Calculated properties

In the lab, NbO2 (I41/a) shows a volume of 11.68 Å³/atom (diffraction), a density of 5.9 g/cm³ (tetragonal, theoretical density), a bulk modulus of 236 GPa (distorted rutile (alpha), single crystal, ultrasonic measurements) and a heat capacity of 57.5 J/(mol K) (298 K). With DFT (r2SCAN), we obtain for alpha-NbO2 [I41/a] a V(300 K) of 11.82 Å³/atom, a ρ(300 K) of 5.85 g/cc, a bulk modulus K$_0$ in the static approximation of 237 GPa, a bulk modulus (0 K) of 232 GPa, a bulk modulus (300 K) of 232 GPa and a Cp at 300 K of 57.6 J/(mol K).

With DFT (r2SCAN), we obtain for YCoGe [Pnma] a V(300 K) of 18.07 Å³/atom, a ρ(300 K) of 6.75 g/cc, a bulk modulus K$_0$ in the static approximation of 92 GPa, a bulk modulus (0 K) of 90 GPa, a bulk modulus (300 K) of 87 GPa and a Cp at 300 K of 73.2 J/(mol K).

With DFT (r2SCAN), we obtain for Ba2MnZn2As2O2 [I4/mmm] a V(300 K) of 19.64 Å³/atom, a ρ(300 K) of 6.03 g/cc, a bulk modulus K$_0$ in the static approximation of 64 GPa, a bulk modulus (0 K) of 62 GPa, a bulk modulus (300 K) of 60 GPa and a Cp at 300 K of 215.1 J/(mol K).

Calculations on tetragonal CaRh$_2$Ge$_2$ [I4/mmm] with DFT (r2SCAN) yield a V(300 K) of 18.06 Å³/atom, a ρ(300 K) of 7.19 g/cc, a bulk modulus K$_0$ in the static approximation of 112 GPa, a bulk modulus (0 K) of 110 GPa, a bulk modulus (300 K) of 106 GPa and a Cp at 300 K of 119.5 J/(mol K).